- I5SbTl2 (C2/m): r2SCAN+rVV10 heat of formation -0.47 eV/atom
- ordered NbReS3.5Te0.5 (Pm): r2SCAN+D3(BJ) reciprocal of the direction-averaged inverse hole effective mass 1.024 mₑ, Hill shear modulus 36.79 GPa, Young's modulus (Voigt–Reuss–Hill average) 90.06 GPa, Poisson's ratio from the Hill-averaged bulk and shear moduli 0.224
- MgMn4O22Si8 (P1): r2SCAN+U elastic constant C24 -0.5 GPa, elastic constant C25 -10.5 GPa, elastic constant C26 15.5 GPa, elastic constant C34 -18.4 GPa, elastic constant C35 -17.1 GPa, elastic constant C36 6.6 GPa
- MoCrB (Pnma): DFT (r2SCAN) plasma energy ħω_p 4.26 eV, RMS Fermi velocity 3.46 ×10⁵ m/s, ρ_0 × λ 10.0 ×10⁻¹⁶ Ω m², minimum plasma energy ħω_p 3.93 eV, largest principal value of ω_p 4.83 eV, ρλ product along the best axis 8.23 ×10⁻¹⁶ Ω m²
- Ag-Al compound Ag6Al (I4/mmm): DFT (r2SCAN) mean Ag Bader volume 18.0 Å^3, mean Al Bader volume 11.0 Å^3
- Mg-Ni-Au compound Mg4NiAu2 (R-3m): DFT (r2SCAN) elastic shear modulus 33.8 GPa, Young's modulus of elasticity 88.6 GPa, Poisson ratio (ν) 0.31, calculated density 7.25 g cm⁻³, modulus of hydrostatic compression 78.0 GPa, universal elastic anisotropy index 0.16
- C13H5F5O2 (P2_1): r2SCAN+rVV10 shifted to the HSE06 gap n (λ = 589 nm, E nearly ⊥ bc) 2.00, refractive index at 4° from [001] at a wavelength of 589 nm 2.27, refractive index along the b axis at 589 nm 2.29
- lithium barium lutetium oxide (LiBaLuO3) (Cmcm): r2SCAN shifted to the HSE06 gap photon energy hν at the 1 per micron onset of direct absorption 4.80 eV, calculated absorption threshold measured from the band-gap energy 0.41 eV, photon energy hν at the 10 per micron onset of direct absorption 6.54 eV, direct optical absorption coefficient α at λ = 589 nm 0.00 per μm, ideal solar cell efficiency for a 0.5 μm thick absorber with direct absorption only 0.0 %
- magnesium manganese uranium oxide (MgMnUO6) (P4_2nm): r2SCAN+U magnetic polarization J 0.34 T
- Pt2B (P63/mmc): r2SCAN+D3 heat of formation -0.19 eV/atom
- La2O6S (C2/c): r2SCAN with HSE06 band edges p-type Fermi-level pinning energy relative to the valence band maximum 1.09 eV, n-type pinning energy below the conduction band minimum 2.34 eV
- GdTaO4(001) [P2/c]/Si3Ge(112) [P-4m2] [diamond structure (110)] heterojunction: r2SCAN+rVV10 with HSE06 band edges (remark: 4f levels left out) VBM of GdTaO4 relative to Si3Ge -4.42 eV, CBM of GdTaO4 relative to Si3Ge 0.360 eV
- ordered Ba0.4Sr0.6O (Cmcm): DFT (r2SCAN) heat of formation -2.86 eV/atom
- ordered AgGaSe0.5S1.5 (C2): DFT (r2SCAN) silver phonon band centre 70 1/cm, gallium phonon band centre 178 1/cm, selenium phonon band centre 156 1/cm, sulfur phonon band centre 261 1/cm
- barium manganese silicide (BaMn2Si2) (I4/mmm): DFT (PBEsol) lowest Γ-point phonon frequency excluding acoustic modes (imaginary reported as negative) 121.4 1/cm
- RbNiTc2O8 (C2/m): r2SCAN+U volume per atom 16.9 Å^3/atom
- Ba2F4O3W (Cc), N-for-O substitution (NO), position 4a, x/a = 0.37, y/b = 0.06, z/c = 0.79: r2SCAN with HSE06 band edges (remark: further charges may be stable) free-to-bound emission linewidth at 300 K (electron capture in charge state 0) 0.72 eV
- gold zinc germanide (Au6ZnGe2) (C2/m): DFT (r2SCAN) elastic shear modulus 12.2 GPa, Young's modulus of elasticity 35.2 GPa, Poisson ratio (ν) 0.44, calculated density 14.2 g cm⁻³, modulus of hydrostatic compression 85.7 GPa, universal elastic anisotropy index 8.5
- Hf2Ni2Au (P4/mbm): DFT (r2SCAN) N(E) within ~0.2 eV of E_F 0.512 states/eV per atom
- Cu2GeSe4Zn (Pmn2_1): DFT (r2SCAN) volume per atom 21.8 Å^3/atom; vs experiment: Cu2GeSe4Zn (I-42m): volume = 21.73 Å³/atom (diffraction)
- ordered CuBSe0.5S1.5 (C2): hybrid DFT (HSE06) calculated minimum direct energy gap 2.57 eV
- C22H18O6 (C2): r2SCAN+rVV10 bulk elastic modulus 16 GPa
- Rh2AuSi (P4/mmm): DFT (r2SCAN) mean Bader charge on rhodium atoms -0.51 e, mean Bader charge on gold atoms -0.19 e, mean Bader charge on silicon atoms 1.21 e
- FeGa (R-3m), (10-11) surface, ending in Fe over Fe2Ga: DFT (r2SCAN) vacuum work function 4.08 eV
- W-Cu compound W4Cu (I4/mmm): EAM (force field) (remark: doubtful: it relaxed to a cell whose proportions differ from the given one's by over 8%) lowest Γ-point phonon frequency excluding acoustic modes (imaginary reported as negative) 104.0 1/cm
- Sn3Mg2Se2Te3 (Immm), +0.75% biaxial strain in the (001) plane: DFT (PBEsol) volume per atom 27.6 Å^3/atom
- BaTaO2N (P4/mmm), holes: r2SCAN + SOC (remark: The undoped crystal's own electrons and holes change the coefficient by 10 μV/K or more up to 10¹⁹ per cm³ at 900 K, and the second set's often at heavier doping and lower temperature too. Those values hang on the gap, and on giving electrons and holes the same relaxation time. r2SCAN usually makes a gap too narrow. HSE06 gives these bands a gap of 1.43 eV) maximum power factor per unit relaxation time (PF/τ) at 300 K 27 ×10¹⁰ W/(m K² s), maximum power factor per unit relaxation time (PF/τ) at 600 K 82 ×10¹⁰ W/(m K² s), maximum power factor per unit relaxation time (PF/τ) at 900 K 130 ×10¹⁰ W/(m K² s)
- niobium ruthenium rhodium germanide (NbRuRhGe) (I-4m2): DFT (r2SCAN) spectral reflectance R(λ) at 450 nm 57 %, spectral reflectance R(λ) at 550 nm 54 %, spectral reflectance R(λ) at 633 nm 55 %, spectral reflectance R(λ) at 650 nm 55 %
- amorphous Ta2O5, interstitial F, mean over sites: hybrid DFT (HSE06) (remark: this method failed its lab check; a learned potential made the glass) acceptor ionization energy (−/0) 0.97 eV, (−/0) acceptor level below the conduction band 3.91 eV
- CMn2Si2Y (P4/mmm): DFT (r2SCAN) plasma energy ħω_p 3.49 eV, RMS Fermi velocity 4.40 ×10⁵ m/s, ρ_0 × λ 18.7 ×10⁻¹⁶ Ω m², minimum plasma energy ħω_p 2.92 eV, largest principal value of ω_p 4.42 eV, ρλ product along the best axis 12.1 ×10⁻¹⁶ Ω m²
- beryllium cadmium sulfide (BeCd4S5) (I-4), at p = 2 GPa: DFT (r2SCAN) unit-cell edge length a 8.833 Å, c-axis lattice parameter 5.643 Å, calculated density 4.668 g cm⁻³, mean nearest-neighbour distance 2.311 Å, d_min(Be–first shell) 2.114 Å, maximum first-shell bond length around beryllium 2.114 Å
- Ca-Cu-Sn compound CaCu4Sn2 (I4/mcm): DFT (r2SCAN) N(E_F) with SOC 0.28 per eV per atom